Calculated properties

α-aluminum hydride
functional: PET-OMat-S (machine-learned potential)
cell volume per atom: 8.7 A^3/atom
experiment: AlH3 (Pnnm): volume 9.52 Å³/atom (293 K, diffraction)

RbMnVO4 (rubidium manganese vanadium oxide) (space group P63, no. 173)
functional: r2SCAN+U
maximum local magnetic moment: 3.96 μ_B
net magnetization: 0.00 T
E(lowest non-FM order) − E(FM): -7 meV per magnetic atom